First-principles data

According to r2SCAN+U, Sr3Mn2TiO9 (space group P-3m1) has a heat capacity at constant volume (50 K) of 38 J/(mol K), a heat capacity at constant volume (100 K) of 122 J/(mol K), a heat capacity at constant volume (200 K) of 238 J/(mol K), a heat capacity at constant volume (298 K) of 296 J/(mol K), a heat capacity at constant volume (600 K) of 350 J/(mol K) and a heat capacity at constant volume (1000 K) of 364 J/(mol K). According to r2SCAN meta-GGA, τ-MnAl (space group #123) has a heat capacity at constant volume (50 K) of 5.0 J/(mol K), a heat capacity at constant volume (100 K) of 21.2 J/(mol K), a heat capacity at constant volume (200 K) of 38.6 J/(mol K), a heat capacity at constant volume (298 K) of 44.4 J/(mol K), a heat capacity at constant volume (600 K) of 48.4 J/(mol K) and a heat capacity at constant volume (1000 K) of 49.4 J/(mol K). At the r2SCAN+U level, Ba2U2O7 (space group Imma) shows a heat capacity at constant volume (50 K) of 62 J/(mol K), a heat capacity at constant volume (100 K) of 125 J/(mol K), a heat capacity at constant volume (200 K) of 201 J/(mol K), a heat capacity at constant volume (298 K) of 233 J/(mol K), a heat capacity at constant volume (600 K) of 262 J/(mol K) and a heat capacity at constant volume (1000 K) of 270 J/(mol K). According to r2SCAN meta-GGA, xenotime YPO4 (space group I41/amd) has a heat capacity at constant volume (50 K) of 10.2 J/(mol K), a heat capacity at constant volume (100 K) of 37.8 J/(mol K), a heat capacity at constant volume (200 K) of 76.2 J/(mol K), a heat capacity at constant volume (298 K) of 98.4 J/(mol K), a heat capacity at constant volume (600 K) of 129.6 J/(mol K) and a heat capacity at constant volume (1000 K) of 141.6 J/(mol K). As measured, YPO4 (I41/amd) has a heat capacity of 99.24 J/(mol K) (298.15 K, experimental value quoted from Gavrichev et al. 2010). According to r2SCAN meta-GGA, Sr₂Ag₂ZrS₅ (space group #12) has a heat capacity at constant volume (50 K) of 88 J/(mol K), a heat capacity at constant volume (100 K) of 162 J/(mol K), a heat capacity at constant volume (200 K) of 219 J/(mol K), a heat capacity at constant volume (298 K) of 235 J/(mol K), a heat capacity at constant volume (600 K) of 246 J/(mol K) and a heat capacity at constant volume (1000 K) of 248 J/(mol K). At the r2SCAN meta-GGA level, Mg₂ZnRuO₆ (space group #146) shows a heat capacity at constant volume (50 K) of 21 J/(mol K), a heat capacity at constant volume (100 K) of 67 J/(mol K), a heat capacity at constant volume (200 K) of 148 J/(mol K), a heat capacity at constant volume (298 K) of 191 J/(mol K), a heat capacity at constant volume (600 K) of 232 J/(mol K) and a heat capacity at constant volume (1000 K) of 243 J/(mol K). According to r2SCAN meta-GGA, TbInO₃ (space group #185) has a heat capacity at constant volume (50 K) of 18.0 J/(mol K), a heat capacity at constant volume (100 K) of 45.0 J/(mol K), a heat capacity at constant volume (200 K) of 82.0 J/(mol K), a heat capacity at constant volume (298 K) of 100.5 J/(mol K), a heat capacity at constant volume (600 K) of 117.5 J/(mol K) and a heat capacity at constant volume (1000 K) of 122.0 J/(mol K). At the r2SCAN+rVV10 level, K₂CuAs (space group #63) shows a heat capacity at constant volume (50 K) of 46.4 J/(mol K), a heat capacity at constant volume (100 K) of 77.2 J/(mol K), a heat capacity at constant volume (200 K) of 92.8 J/(mol K), a heat capacity at constant volume (298 K) of 96.4 J/(mol K), a heat capacity at constant volume (600 K) of 98.8 J/(mol K) and a heat capacity at constant volume (1000 K) of 99.6 J/(mol K). According to r2SCAN+rVV10, CdInSbS (space group #160) has a heat capacity at constant volume (50 K) of 41.2 J/(mol K), a heat capacity at constant volume (100 K) of 70.4 J/(mol K), a heat capacity at constant volume (200 K) of 90.0 J/(mol K), a heat capacity at constant volume (298 K) of 95.2 J/(mol K), a heat capacity at constant volume (600 K) of 98.4 J/(mol K) and a heat capacity at constant volume (1000 K) of 99.2 J/(mol K). According to r2SCAN meta-GGA, Bi₂ZnO₆ (space group #162) has a heat capacity at constant volume (50 K) of 37.8 J/(mol K), a heat capacity at constant volume (100 K) of 81.0 J/(mol K), a heat capacity at constant volume (200 K) of 144.9 J/(mol K), a heat capacity at constant volume (298 K) of 179.1 J/(mol K), a heat capacity at constant volume (600 K) of 211.5 J/(mol K) and a heat capacity at constant volume (1000 K) of 219.6 J/(mol K). At the r2SCAN+rVV10 level, Sr₅P₄ (space group #64) shows a heat capacity at constant volume (50 K) of 73.8 J/(mol K), a heat capacity at constant volume (100 K) of 150.3 J/(mol K), a heat capacity at constant volume (200 K) of 199.8 J/(mol K), a heat capacity at constant volume (298 K) of 212.4 J/(mol K), a heat capacity at constant volume (600 K) of 221.4 J/(mol K) and a heat capacity at constant volume (1000 K) of 223.2 J/(mol K). According to r2SCAN+U, perovskite Mn₂FeSbO₆ has a heat capacity at constant volume (50 K) of 28 J/(mol K), a heat capacity at constant volume (100 K) of 81 J/(mol K), a heat capacity at constant volume (200 K) of 157 J/(mol K), a heat capacity at constant volume (298 K) of 195 J/(mol K), a heat capacity at constant volume (600 K) of 233 J/(mol K) and a heat capacity at constant volume (1000 K) of 243 J/(mol K). At the r2SCAN meta-GGA level, D019 Mg₃Sn shows a heat capacity at constant volume (50 K) of 31.2 J/(mol K), a heat capacity at constant volume (100 K) of 66.4 J/(mol K), a heat capacity at constant volume (200 K) of 88.8 J/(mol K), a heat capacity at constant volume (298 K) of 94.4 J/(mol K), a heat capacity at constant volume (600 K) of 98.4 J/(mol K) and a heat capacity at constant volume (1000 K) of 99.2 J/(mol K). At the r2SCAN meta-GGA level, Sr₆Ga₂RuO₁₂ (space group #12) shows a heat capacity at constant volume (50 K) of 82 J/(mol K), a heat capacity at constant volume (100 K) of 216 J/(mol K), a heat capacity at constant volume (200 K) of 370 J/(mol K), a heat capacity at constant volume (298 K) of 435 J/(mol K), a heat capacity at constant volume (600 K) of 498 J/(mol K) and a heat capacity at constant volume (1000 K) of 514 J/(mol K). At the r2SCAN+rVV10 level, ordered Rb₀.₅K₀.₅CaSb (space group #99) shows a heat capacity at constant volume (50 K) of 39.0 J/(mol K), a heat capacity at constant volume (100 K) of 59.7 J/(mol K), a heat capacity at constant volume (200 K) of 70.2 J/(mol K), a heat capacity at constant volume (298 K) of 72.6 J/(mol K), a heat capacity at constant volume (600 K) of 74.4 J/(mol K) and a heat capacity at constant volume (1000 K) of 74.7 J/(mol K). According to r2SCAN meta-GGA, Sc2SiO5 (space group I41/amd) has a heat capacity at constant volume (50 K) of 13.6 J/(mol K), a heat capacity at constant volume (100 K) of 48.8 J/(mol K), a heat capacity at constant volume (200 K) of 106.4 J/(mol K), a heat capacity at constant volume (298 K) of 139.2 J/(mol K), a heat capacity at constant volume (600 K) of 178.4 J/(mol K) and a heat capacity at constant volume (1000 K) of 191.2 J/(mol K). At the r2SCAN meta-GGA level, LaInPO (space group #166) shows a heat capacity at constant volume (50 K) of 24.8 J/(mol K), a heat capacity at constant volume (100 K) of 52.8 J/(mol K), a heat capacity at constant volume (200 K) of 80.4 J/(mol K), a heat capacity at constant volume (298 K) of 90.0 J/(mol K), a heat capacity at constant volume (600 K) of 97.2 J/(mol K) and a heat capacity at constant volume (1000 K) of 98.8 J/(mol K). According to r2SCAN meta-GGA, NbPt₂ (space group #71) has a heat capacity at constant volume (50 K) of 26.4 J/(mol K), a heat capacity at constant volume (100 K) of 54.0 J/(mol K), a heat capacity at constant volume (200 K) of 68.4 J/(mol K), a heat capacity at constant volume (298 K) of 72.0 J/(mol K), a heat capacity at constant volume (600 K) of 74.1 J/(mol K) and a heat capacity at constant volume (1000 K) of 74.7 J/(mol K). According to r2SCAN meta-GGA, Rb₂Sn₂O₃ (space group #166) has a heat capacity at constant volume (50 K) of 65.8 J/(mol K), a heat capacity at constant volume (100 K) of 109.2 J/(mol K), a heat capacity at constant volume (200 K) of 142.1 J/(mol K), a heat capacity at constant volume (298 K) of 155.4 J/(mol K), a heat capacity at constant volume (600 K) of 168.7 J/(mol K) and a heat capacity at constant volume (1000 K) of 172.2 J/(mol K). According to r2SCAN meta-GGA, Na₅Tb₄Si₄O₁₆F (space group #82) has a heat capacity at constant volume (50 K) of 96 J/(mol K), a heat capacity at constant volume (100 K) of 261 J/(mol K), a heat capacity at constant volume (200 K) of 453 J/(mol K), a heat capacity at constant volume (298 K) of 555 J/(mol K), a heat capacity at constant volume (600 K) of 678 J/(mol K) and a heat capacity at constant volume (1000 K) of 720 J/(mol K). According to r2SCAN meta-GGA, Cu₃CrO₆ (space group #148) has a heat capacity at constant volume (50 K) of 27 J/(mol K), a heat capacity at constant volume (100 K) of 79 J/(mol K), a heat capacity at constant volume (200 K) of 158 J/(mol K), a heat capacity at constant volume (298 K) of 197 J/(mol K), a heat capacity at constant volume (600 K) of 234 J/(mol K) and a heat capacity at constant volume (1000 K) of 244 J/(mol K). According to r2SCAN meta-GGA, Bi₄Ta₂O₁₁ (space group #2) has a heat capacity at constant volume (50 K) of 92 J/(mol K), a heat capacity at constant volume (100 K) of 182 J/(mol K), a heat capacity at constant volume (200 K) of 294 J/(mol K), a heat capacity at constant volume (298 K) of 347 J/(mol K), a heat capacity at constant volume (600 K) of 400 J/(mol K) and a heat capacity at constant volume (1000 K) of 415 J/(mol K). Experiment gives Bi4Ta2O11 (phase not stated) a heat capacity of 363.2 J/(mol K) (298.15 K). According to r2SCAN meta-GGA, CsUO₃F (space group #11) has a heat capacity at constant volume (50 K) of 42.0 J/(mol K), a heat capacity at constant volume (100 K) of 76.2 J/(mol K), a heat capacity at constant volume (200 K) of 109.8 J/(mol K), a heat capacity at constant volume (298 K) of 125.4 J/(mol K), a heat capacity at constant volume (600 K) of 141.6 J/(mol K) and a heat capacity at constant volume (1000 K) of 146.4 J/(mol K). At the r2SCAN meta-GGA level, Ni2Zn3Ge (space group Fd-3m) shows a heat capacity at constant volume (50 K) of 48.0 J/(mol K), a heat capacity at constant volume (100 K) of 99.0 J/(mol K), a heat capacity at constant volume (200 K) of 132.6 J/(mol K), a heat capacity at constant volume (298 K) of 141.6 J/(mol K), a heat capacity at constant volume (600 K) of 147.6 J/(mol K) and a heat capacity at constant volume (1000 K) of 148.8 J/(mol K). According to r2SCAN+rVV10, orthorhombic LiInSe₂ has a heat capacity at constant volume (50 K) of 33.6 J/(mol K), a heat capacity at constant volume (100 K) of 60.0 J/(mol K), a heat capacity at constant volume (200 K) of 84.0 J/(mol K), a heat capacity at constant volume (298 K) of 92.0 J/(mol K), a heat capacity at constant volume (600 K) of 97.6 J/(mol K) and a heat capacity at constant volume (1000 K) of 99.2 J/(mol K). Experimentally, it has a heat capacity of 95.08 J/(mol K) (295 K, calorimetry). At the r2SCAN+U level, Y₂TiVO₆ (space group #14) shows a heat capacity at constant volume (50 K) of 23 J/(mol K), a heat capacity at constant volume (100 K) of 72 J/(mol K), a heat capacity at constant volume (200 K) of 153 J/(mol K), a heat capacity at constant volume (298 K) of 195 J/(mol K), a heat capacity at constant volume (600 K) of 233 J/(mol K) and a heat capacity at constant volume (1000 K) of 243 J/(mol K). At the r2SCAN meta-GGA level, Ba₂Si₅N₈ (space group #31) shows a heat capacity at constant volume (50 K) of 30 J/(mol K), a heat capacity at constant volume (100 K) of 78 J/(mol K), a heat capacity at constant volume (200 K) of 166 J/(mol K), a heat capacity at constant volume (298 K) of 231 J/(mol K), a heat capacity at constant volume (600 K) of 321 J/(mol K) and a heat capacity at constant volume (1000 K) of 352 J/(mol K). At the r2SCAN+rVV10 level, rhombohedral Bi₂Se₃ (space group #166) shows a heat capacity at constant volume (50 K) of 65.0 J/(mol K), a heat capacity at constant volume (100 K) of 102.5 J/(mol K), a heat capacity at constant volume (200 K) of 118.5 J/(mol K), a heat capacity at constant volume (298 K) of 122.0 J/(mol K), a heat capacity at constant volume (600 K) of 124.0 J/(mol K) and a heat capacity at constant volume (1000 K) of 124.5 J/(mol K). When it is measured, the heat capacity is 124.3 J/(mol K) (298 K). At the r2SCAN meta-GGA level, Ga2Ti7O6 (space group C2/m) shows a heat capacity at constant volume (50 K) of 28 J/(mol K), a heat capacity at constant volume (100 K) of 116 J/(mol K), a heat capacity at constant volume (200 K) of 243 J/(mol K), a heat capacity at constant volume (298 K) of 300 J/(mol K), a heat capacity at constant volume (600 K) of 352 J/(mol K) and a heat capacity at constant volume (1000 K) of 366 J/(mol K). At the r2SCAN meta-GGA level, Be2TeSe (space group I-42d) shows a heat capacity at constant volume (50 K) of 19.2 J/(mol K), a heat capacity at constant volume (100 K) of 40.4 J/(mol K), a heat capacity at constant volume (200 K) of 67.2 J/(mol K), a heat capacity at constant volume (298 K) of 81.2 J/(mol K), a heat capacity at constant volume (600 K) of 94.4 J/(mol K) and a heat capacity at constant volume (1000 K) of 97.6 J/(mol K). According to r2SCAN+rVV10, MgGaAlTe3Se (space group P1) has a heat capacity at constant volume (50 K) of 65.8 J/(mol K), a heat capacity at constant volume (100 K) of 113.4 J/(mol K), a heat capacity at constant volume (200 K) of 151.9 J/(mol K), a heat capacity at constant volume (298 K) of 163.8 J/(mol K), a heat capacity at constant volume (600 K) of 171.5 J/(mol K) and a heat capacity at constant volume (1000 K) of 173.6 J/(mol K). According to r2SCAN+rVV10, Rb₂Te₂ (space group #189) has a heat capacity at constant volume (50 K) of 70.8 J/(mol K), a heat capacity at constant volume (100 K) of 90.0 J/(mol K), a heat capacity at constant volume (200 K) of 97.2 J/(mol K), a heat capacity at constant volume (298 K) of 98.4 J/(mol K), a heat capacity at constant volume (600 K) of 99.6 J/(mol K) and a heat capacity at constant volume (1000 K) of 99.6 J/(mol K).